Compound & Space group & System & Functional & Result & experiment \\
\hline
trigonal Cl3 Mo1 & P-31c & at 300 K & r2SCAN+U+rVV10 & lattice thermal conductivity (κl) along [100] 4.7 W m-1 K-1; b-axis lattice thermal conductivity 4.7 W m-1 K-1; lattice thermal conductivity along the c axis 0.83 W m-1 K-1 & - \\
Cd2OS & Cmc21 & at 300 K & DFT-r2SCAN & κL 3.1 W m-1 K-1; lattice thermal conductivity without isotope scattering 3.1 W m-1 K-1; phonon thermal conductivity for a grain size of 100 nm 2.2 W m-1 K-1; thermal diffusivity α (lattice only) 1.6 mm²/s; ρc_v 1.96 MJ/(m³ K); specific-heat-weighted anharmonic phonon linewidth in percent of frequency 3.4 & - \\
In4Sn3O12 & P1 & at 300 K & DFT-r2SCAN & κL 3.4 W m-1 K-1; lattice thermal conductivity without isotope scattering 3.4 W m-1 K-1; phonon thermal conductivity for a grain size of 100 nm 2.4 W m-1 K-1; thermal diffusivity α (lattice only) 1.3 mm²/s; ρc_v 2.64 MJ/(m³ K); specific-heat-weighted anharmonic phonon linewidth in percent of frequency 3.3 & - \\
Ra2MgCl6 & P21/c & at 300 K & r2SCAN+rVV10 & κL 0.51 W m-1 K-1; lattice thermal conductivity without isotope scattering 0.51 W m-1 K-1; phonon thermal conductivity for a grain size of 100 nm 0.47 W m-1 K-1; thermal diffusivity α (lattice only) 0.34 mm²/s; ρc_v 1.47 MJ/(m³ K); specific-heat-weighted anharmonic phonon linewidth in percent of frequency 7.2 & - \\
orthorhombic In1 La3 S6 & P21212 & at 300 K & DFT-r2SCAN & lattice thermal conductivity (κl) along [100] 1.3 W m-1 K-1; b-axis lattice thermal conductivity 1.1 W m-1 K-1; lattice thermal conductivity along the c axis 2.3 W m-1 K-1 & - \\
RbHoS2 & R-3m & at 600 K & r2SCAN+rVV10 & κL 2.2 W m-1 K-1; lattice thermal conductivity without isotope scattering 2.2 W m-1 K-1; phonon thermal conductivity for a grain size of 100 nm 1.8 W m-1 K-1; thermal diffusivity α (lattice only) 1.4 mm²/s; ρc_v 1.54 MJ/(m³ K); specific-heat-weighted anharmonic phonon linewidth in percent of frequency 3.7 & - \\
X2-Er2SiO5 & - & at 300 K & DFT-r2SCAN & κL 3.7 W m-1 K-1; lattice thermal conductivity without isotope scattering 3.7 W m-1 K-1; phonon thermal conductivity for a grain size of 100 nm 2.5 W m-1 K-1; thermal diffusivity α (lattice only) 1.6 mm²/s; ρc_v 2.31 MJ/(m³ K); specific-heat-weighted anharmonic phonon linewidth in percent of frequency 1.8 & thermal conductivity = 1.3 W/(m K) (polycrystal, 295 K, hot disk) \\
3R-WSe2 & R3m & at 600 K & r2SCAN+rVV10 & κL 19 W m-1 K-1; lattice thermal conductivity without isotope scattering 19 W m-1 K-1; phonon thermal conductivity for a grain size of 100 nm 10 W m-1 K-1; thermal diffusivity α (lattice only) 9.5 mm²/s; ρc_v 1.96 MJ/(m³ K); specific-heat-weighted anharmonic phonon linewidth in percent of frequency 0.49 & - \\
cubic Cl6 Rb2 Se1 & Fm-3m & at 300 K & r2SCAN+rVV10 & κL 0.74 W m-1 K-1; lattice thermal conductivity without isotope scattering 0.78 W m-1 K-1; phonon thermal conductivity for a grain size of 100 nm 0.68 W m-1 K-1; thermal diffusivity α (lattice only) 0.51 mm²/s; ρc_v 1.46 MJ/(m³ K); specific-heat-weighted anharmonic phonon linewidth in percent of frequency 7.6 & - \\
rhombohedral Mn1 O3 Zr1 & R3c & at 300 K & r2SCAN+U & κL 7.1 W m-1 K-1; lattice thermal conductivity without isotope scattering 7.2 W m-1 K-1; phonon thermal conductivity for a grain size of 100 nm 4.5 W m-1 K-1; thermal diffusivity α (lattice only) 2.6 mm²/s; ρc_v 2.72 MJ/(m³ K); specific-heat-weighted anharmonic phonon linewidth in percent of frequency 2.6 & - \\
monoclinic Cs2 K2 O4 Ru1 & C2/m & at 300 K & DFT-r2SCAN & κL 1.4 W m-1 K-1; lattice thermal conductivity without isotope scattering 1.4 W m-1 K-1; phonon thermal conductivity for a grain size of 100 nm 1.1 W m-1 K-1; thermal diffusivity α (lattice only) 0.81 mm²/s; ρc_v 1.69 MJ/(m³ K); specific-heat-weighted anharmonic phonon linewidth in percent of frequency 5.0 & - \\
monoclinic Fe3 O13 P3 Sr1 & P21/m & at 600 K & r2SCAN+U & lattice thermal conductivity (κl) along [100] 1.2 W m-1 K-1; b-axis lattice thermal conductivity 2.2 W m-1 K-1; lattice thermal conductivity along the c axis 1.1 W m-1 K-1 & - \\
Sr2BiFeO6 & P21/c & at 300 K & r2SCAN+U & lattice thermal conductivity (κl) along [100] 3.0 W m-1 K-1; b-axis lattice thermal conductivity 2.9 W m-1 K-1; lattice thermal conductivity along the c axis 3.1 W m-1 K-1 & - \\
triclinic Cu1 F1 O3 V1 & P-1 & at 300 K & DFT-r2SCAN & κL 6.2 W m-1 K-1; lattice thermal conductivity without isotope scattering 6.2 W m-1 K-1; phonon thermal conductivity for a grain size of 100 nm 4.8 W m-1 K-1; thermal diffusivity α (lattice only) 2.2 mm²/s; ρc_v 2.88 MJ/(m³ K); specific-heat-weighted anharmonic phonon linewidth in percent of frequency 2.6 & - \\
Mn4P6ON12 & I-43m & at 300 K & DFT-r2SCAN & κL 29 W m-1 K-1; lattice thermal conductivity without isotope scattering 31 W m-1 K-1; phonon thermal conductivity for a grain size of 100 nm 8.9 W m-1 K-1; thermal diffusivity α (lattice only) 14 mm²/s; ρc_v 2.12 MJ/(m³ K); specific-heat-weighted anharmonic phonon linewidth in percent of frequency 0.88 & - \\
orthorhombic Mg1 Nb1 O6 Ta1 & P21212 & at 300 K & DFT-r2SCAN & κL 5.8 W m-1 K-1; lattice thermal conductivity without isotope scattering 5.8 W m-1 K-1; phonon thermal conductivity for a grain size of 100 nm 3.7 W m-1 K-1; thermal diffusivity α (lattice only) 2.2 mm²/s; ρc_v 2.69 MJ/(m³ K); specific-heat-weighted anharmonic phonon linewidth in percent of frequency 1.5 & - \\
AlIrF6 & R-3 & at 300 K & DFT-r2SCAN & lattice thermal conductivity (κl) along [100] 17 W m-1 K-1; b-axis lattice thermal conductivity 17 W m-1 K-1; lattice thermal conductivity along the c axis 22 W m-1 K-1 & - \\
orthorhombic Cs2 S3 & Cmc21 & at 300 K & r2SCAN+rVV10 & κL 0.68 W m-1 K-1; lattice thermal conductivity without isotope scattering 0.68 W m-1 K-1; phonon thermal conductivity for a grain size of 100 nm 0.56 W m-1 K-1; thermal diffusivity α (lattice only) 0.59 mm²/s; ρc_v 1.16 MJ/(m³ K); specific-heat-weighted anharmonic phonon linewidth in percent of frequency 6.0 & - \\
orthorhombic Ge1 S2 Se2 Sr2 & Ama2 & at 600 K & r2SCAN+rVV10 & κL 0.63 W m-1 K-1; lattice thermal conductivity without isotope scattering 0.64 W m-1 K-1; phonon thermal conductivity for a grain size of 100 nm 0.56 W m-1 K-1; thermal diffusivity α (lattice only) 0.41 mm²/s; ρc_v 1.53 MJ/(m³ K); specific-heat-weighted anharmonic phonon linewidth in percent of frequency 5.6 & - \\
monoclinic Mg2 Nb2 Ni1 O8 & C2/c & at 300 K & r2SCAN+U & lattice thermal conductivity (κl) along [100] 5.3 W m-1 K-1; b-axis lattice thermal conductivity 5.5 W m-1 K-1; lattice thermal conductivity along the c axis 6.9 W m-1 K-1 & - \\
rhombohedral Cd1 S1 & R3m & at 300 K & r2SCAN+rVV10 & lattice thermal conductivity (κl) along [100] 9.3 W m-1 K-1; b-axis lattice thermal conductivity 9.3 W m-1 K-1; lattice thermal conductivity along the c axis 9.8 W m-1 K-1 & Cd1 S1 (greenockite, P63mc): thermal conductivity = 14 W/(m K) (in the basal plane); Cd1 S1 (wurtzite, P63mc): thermal conductivity = 0.2 W/(cm K) (along c) \\
trigonal As1 Ga1 S1 Si1 & P3m1 & at 600 K & r2SCAN+rVV10 & κL 14 W m-1 K-1; lattice thermal conductivity without isotope scattering 14 W m-1 K-1; phonon thermal conductivity for a grain size of 100 nm 7.9 W m-1 K-1; thermal diffusivity α (lattice only) 7.7 mm²/s; ρc_v 1.79 MJ/(m³ K); specific-heat-weighted anharmonic phonon linewidth in percent of frequency 1.4 & - \\
monoclinic In3 La1 S6 & P21/m & at 300 K & DFT-r2SCAN & lattice thermal conductivity (κl) along [100] 1.1 W m-1 K-1; b-axis lattice thermal conductivity 1.8 W m-1 K-1; lattice thermal conductivity along the c axis 0.82 W m-1 K-1 & - \\
tetragonal Cr1 Nb1 O4 & I41md & at 600 K & r2SCAN+U & lattice thermal conductivity (κl) along [100] 4.4 W m-1 K-1; b-axis lattice thermal conductivity 4.4 W m-1 K-1; lattice thermal conductivity along the c axis 5.2 W m-1 K-1 & - \\